HSE06 + spin-orbit coupling gives mobile electrons in PbTaF<sub>7</sub> (P2<sub>1</sub>/m) a thermoelectric power at 600 K and a carrier density of 1e+18 cm⁻³ of -698 μV K⁻¹, a thermoelectric power at 600 K and a carrier density of 1e+19 cm⁻³ of -500 μV K⁻¹, a thermoelectric power at 600 K and a carrier density of 1e+20 cm⁻³ of -304 μV K⁻¹ and a thermoelectric power at 600 K and a carrier density of 1e+21 cm⁻³ of -122 μV K⁻¹.
r2SCAN gives BiCm<sub>3</sub>O<sub>3</sub> (C2/m) a closest curium–oxygen separation of 2.28 Å and a Bi–curium nearest-neighbor distance of 3.29 Å.
Boltzmann equation in r2SCAN gives Cd3BeTe4 (P-43m) a ratio of maximum to minimum directional lattice thermal conductivity at 300 K from the Boltzmann transport equation with the r2SCAN functional of 1.00, a minimum over directions of the lattice thermal conductivity κ<sub>l</sub> at 300 K from r2SCAN Boltzmann transport of 4.71 W/(m·K), a r2SCAN average phonon linewidth-to-frequency ratio at 300 K of 1.2 % and a Tr(κ<sub>L</sub>)/3 at 300 K from DFT (r2SCAN) and the Boltzmann transport equation of 4.71 W/(m·K).
HSE06+BSE gives KZn2BSe3Cl2 (R32, no. 155) a binding energy of the first direct exciton of 0.570 eV, a first bright exciton energy E<sub>X</sub> of 2.971 eV and a refractive index at 589 nm including excitonic effects of 2.325.
HSE06 predicts that WRuRhPt (Pmmm) has a DOS within ~0.2 eV of E<sub>F</sub> of 0.524 states/eV per atom and an avg. Fermi velocity v<sub>F</sub> of 5.262 10⁵ m/s.
r2SCAN+rVV10 gives K<sub>3</sub>U<sub>2</sub>VTe<sub>6</sub> (C2/m) a N<sub>v</sub> at 300 K of 6.1e+19 cm^-3, a splitting between the top valence band and the next same-spin band of 0.15 eV and a ΔE to VB top of opposite spin of 0.96 eV.
r2SCAN+rVV10 predicts that Fm-3m HfN(100) on Pm-3m LaAlO3(110) (remark: this method failed a lab check: work of separation) has an interfacial work of separation of 2.01 J/m^2.
r2SCAN predicts that KHf<sub>2</sub>N<sub>3</sub> (Cmcm) has a Hf NQCC (absolute value) of 641 MHz and a highest pure quadrupole resonance frequency of hafnium of 137 MHz.
PBEsol gives NbGe<sub>2</sub>O<sub>6</sub> (P-31m) (remark: doubtful: a missing or small moment may come from starting with too little spin, or none) a formation energy of -2.0 eV/atom.
r2SCAN predicts that Mg3Au3Zn2 (Immm) has an ε<sub>2</sub> at 3 eV excluding the intraband (Drude) term of 5.0 and an ε<sub>2</sub> at 5 eV excluding the intraband (Drude) term of 2.7.
SOGGA gives pyrite-type tin(IV) oxide (Pa-3) a volume of 11 Å³ per atom. As measured, SnO2 (P42/mnm) has a volume of 11.92 Å³/atom (diffraction).
MACE-MPA-0 (machine-learned potential) predicts that niobium hemicarbide (Nb<sub>2</sub>C) (P-3m1) has a volume of 14 Å³ per atom.
r2SCAN predicts that amorphous cobalt-iron-boron (63 at.% Co, 26 at.% Fe and 11 at.% B) (remark: a learned potential made the glass) has a mass density ρ<sub>m</sub> of 8.259 g/cc, an average coordination number Z of 12.32, a mean bond length ⟨d⟩ of 2.473 Å and a formation energy E<sub>f</sub> of 0.048 eV/atom.
r2SCAN + spin-orbit coupling gives Sc2Co3Sn (P63/mmc) a Co orbital moment for magnetization along the c axis of 0.067 μ_B, a Sn orbital moment for magnetization along the c axis of 0.001 μ_B, a Co orbital moment for magnetization along the a axis of 0.071 μ_B and a Sn orbital moment for magnetization along the a axis of 0.002 μ_B.
r2SCAN gives β-distrontium silicate (evaluated at temperature T = 300 K) a median mean free path of heat-carrying phonons of 15 nm, a median speed of heat-carrying phonons of 2.8 km s⁻¹ and a τ<sub>median</sub> of heat-conducting phonons of 4.9 ps.
r2SCAN predicts that NbCrAl (Amm2) has a density of states at the Fermi energy of 0.46 per eV per atom.
HSE06 predicts that Sr<sub>3</sub>PdBi<sub>3</sub> (C2/m) has a calculated band-gap energy of 0.0 eV.
r2SCAN gives LaCuGa<sub>6</sub> (P4/mmm) an average net Bader charge per La atom of 1.46 e, an average net Bader charge per Cu atom of -0.37 e and an average net Bader charge per Ga atom of -0.18 e.
r2SCAN predicts that RbHgZnF<sub>6</sub> (F-43m) (remark: the magnetic order is undecided) has a largest atomic magnetic moment of 0.06 μ_B, a net magnetization of 0.02 T, a magnitude of the spin polarisation P at the Fermi energy of 1 % and an energy change from FM to the most stable non-FM ordering of 2 meV per magnetic atom.
PBEsol+DMFT gives ScHfIrPd (F-43m) a calculated band-gap energy of 0.0 eV.
PBEsol predicts that Al5P4Sb (I-4) (-4.5% biaxial strain in the (001) plane, other dimensions held) has an E<sub>strain</sub> of 53.95 meV/atom and a mean biaxial stress (tension positive) of -9.520 GPa.
r2SCAN predicts that YCu<sub>2</sub>AlGe (I4mm) has a second-order elastic constant C<sub>11</sub> of 182 GPa, a second-order elastic constant C<sub>12</sub> of 47.5 GPa, a second-order elastic constant C<sub>13</sub> of 82.0 GPa, a second-order elastic constant C<sub>33</sub> of 159 GPa, a second-order elastic constant C<sub>44</sub> of 53.3 GPa and a second-order elastic constant C<sub>66</sub> of 50.9 GPa.
HSE06 predicts that Cs4HgGa12Sb6P4 (I-43m) has a formation energy of -0.3 eV/atom.
r2SCAN gives Mg<sub>2</sub>CuIn<sub>2</sub> (Ibam) a volume of 21 Å³ per atom.